Computed values

| Compound | Space group | Case | Method | V/N [Å3/atom] | experiment |
|---|---|---|---|---|---|
| Cl₈Cu₂RbTh | P1̄, #2 | - | r2SCAN+rVV10 | 28 | - |
| CoNi₂Ta | Pmmn, #59 | - | r2SCAN | 12 | - |
| GaMg₅Zn | P4/mmm, #123 | - | r2SCAN | 21 | - |
| C₅H₃ClN₆Pd | C2/c, #15 | - | r2SCAN+rVV10 | 11 | - |
| CuK₃Sn₄ | Pmmn, #59 | - | r2SCAN | 35 | - |
| IrSi | P21/c | -1.2% biaxial strain in the (001) plane | PBEsol | 13 | unstrained IrSi (Pnma): volume 13.99 Å³/atom (diffraction) |
| PbPdTi₆ | Pm3̄, #200 | - | mBEEF | 17 | - |
| Sc3CuPd | P2/m | - | r2SCAN | 20 | - |
| Pb₄Se₃Sn₂Te₃ | Cm, #8 | 1.5 GPa | CHGNet 0.3.0 (machine-learned potential) | 31 | - |
| Ag₃Al | R3, #146 | - | r2SCAN | 17 | - |
| BaGa₂SrZn₂ | P3̄m1, #164 | - | r2SCAN | 27 | - |
| Cr3Al4 | I4/mmm | -1.6% biaxial strain in the (001) plane | SCAN | 13 | - |
| AgInSeTe | Cc, #9 | - | r2SCAN+rVV10 | 30 | - |
| InPd₁₄Ti | P4/mmm, #123 | - | r2SCAN | 15 | - |
| ferroelectric LiNbO3 | R3c | - | AM05 | 11 | volume 10.62 Å³/atom (293 K, diffraction) |
| Ga₆Gd₂Tc | Fm3̄m, #225 | - | r2SCAN | 19 | - |
| Ti2Pd2AlSb | Ama2 | at 2.5 GPa | MACE-MPA-0 (machine-learned potential) | 18 | - |
| Mg14MnBi | P-6m2 | - | r2SCAN | 22 | - |
| CuS₄Sb | C2/c, #15 | - | r2SCAN+D4 | 26 | - |
| Ag₂AuSb₄ | C2/m, #12 | - | MS-PBEl | 24 | - |
| Ag₂Mg₃Pt | P3̄m1, #164 | - | r2SCAN | 17 | - |
| chalcopyrite-type P₂SnZn | - | - | PET-OMAD-S (machine-learned potential) | 22 | - |
| Al₁₅CdHf₁₅Ni₂₉ | I4̄, #82 | - | r2SCAN | 14 | - |
| Co3Rh12Ga | Im-3m | - | r2SCAN | 13 | - |
| D019 MoRh₃ | - | - | r2SCAN | 14 | volume 14.02 Å³/atom (diffraction) |
| α-CuN₃ | - | - | revPBE+D3 | 12 | - |
| Ca2TaVO6 | P-1 | - | r2SCAN+U | 12 | - |
| MgSe₅Sn₄ | R3̄m, #166 | - | r2SCAN+rVV10 | 26 | - |
| Ba₄Br₅Sb | C2/m, #12 | - | HSE06 | 41 | - |
| In₄Ni₃Sn | P4mm, #99 | - | MACE-MPA-0 (machine-learned potential) | 19 | - |
| ORbZn | Immm, #71 | - | r2SCAN+rVV10 | 24 | - |
| Ru₄TaW₄ | I4/mmm, #139 | - | LDA | 15 | - |